Calculated properties

| Formula | Space group | System | Theory | Theoretical energy gap [eV] | expt. |
|---|---|---|---|---|---|
| LuO3 | Cmcm, #63 | (001) in-plane biaxial strain of +1% | r2SCAN+rVV10 | 0.00 | - |
| Ba2AuBi | P4/mmm, #123 | - | HSE06 hybrid DFT | 0.00 | - |
| C12H11N5O2S | Pc, #7 | - | HSE06 hybrid DFT | 2.55 | - |
| ordered Sc0.875Ga0.125N | I4/mmm, #139 | - | TASK | 1.00 | - |
| RuInGa2 | P42/mnm, #136 | - | HSE06 hybrid DFT | 0.00 | - |
| C5H6N3NaO7 | P21/m | - | HSE06 hybrid DFT | 3.28 | - |
| ordered CsK0.5Rb0.5PtC2 | Cm, #8 | ε_biax = -3% in the (010) plane, all other strains zero | SCAN0 | 2.39 | - |
| C5H12Br3Cu2N | P-1 | - | HSE06 hybrid DFT | 3.73 | - |
| CaIn2TiO6 | R3, #146 | P = 9 GPa | DD-r2SCANH | 5.51 | - |
| Sr2MgSb2 | Cmc21 | -2.4% uniaxial strain along [001], other dimensions held | HSE06 hybrid DFT | 1.29 | - |
| DyCu2Ga2 | I4/mmm | - | GGA-PBEsol | 0.00 | - |
| YCuAs | P63/mmc, #194 | - | optB88-vdW | 0.00 | - |
| Cu2ZnSi0.375Sn0.625S4 | Pmn21, #31 | randomly mixed alloy | HSE06 hybrid DFT | 1.61 | - |
| ZrS | P4/nmm | - | HSEsol | 0.00 | ZrS (NaCl type, Fm-3m): band gap = 0 eV (a metal, no gap) |
| SiSeS | C2/m | - | GW (G₀W₀@r2SCAN) | 4.11 | - |
| Cs2LiMo3F12 | R-3m, #166 | - | r2SCAN+U | 3.84 | - |
| Ti2Ru3Sb2 | R3m, #160 | - | GW (G₀W₀@r2SCAN) | 0.73 | - |
| BaGe2O4 | P21/c, #14 | - | r2SCAN meta-GGA | 3.78 | - |
| Ni5Cu7 | Cmmm, #65 | - | r2SCAN meta-GGA | 0.00 | - |
| CuMg14AlO16 | Pmmm | - | r2SCAN meta-GGA | 1.24 | - |
| Rb2NaPuCl6 | P21/c, #14 | - | r2SCAN+rVV10 | 1.15 | - |
| BaIn2Br6 | R3 | - | HSE06 hybrid DFT | 2.86 | - |
| Mg8Fe2O11 | P-1, #2 | - | HSE06 hybrid DFT | 3.43 | - |
| MgZrBi2 | P4/mmm | - | HSE06 hybrid DFT | 0.00 | - |
| Ba3BiP | Pnma, #62 | - | HSE06 hybrid DFT | 1.24 | - |
| ZrNi9Sn2 | P4/mmm, #123 | - | r2SCAN meta-GGA | 0.00 | - |
| AsOCl | C2, #5 | - | HSE06 hybrid DFT | 4.41 | - |
| ordered CuIn0.5Ga0.5SeS | Fmm2, #42 | - | HSE06 hybrid DFT | 1.09 | CuIn0.5Ga0.5SeS (alloy, I-42d): band gap = 1.56 eV (nanostructure, 295 K, optical absorption) |
| CO2 | C2/c | at 6 GPa | EV93 | 7.43 | - |
| CsGdZnTe3 | Cmcm, #63 | - | HSE06 hybrid DFT | 2.11 | band gap = 2.13 eV (single crystal, single-crystal optical absorption) |
| AgCd2GaSe3S | Cm | - | HISS | 2.00 | - |
| Ti4AgAl5 | P4/mmm, #123 | under uniaxial strain of +2.4% in the [001] direction | HSEsol | 0.00 | - |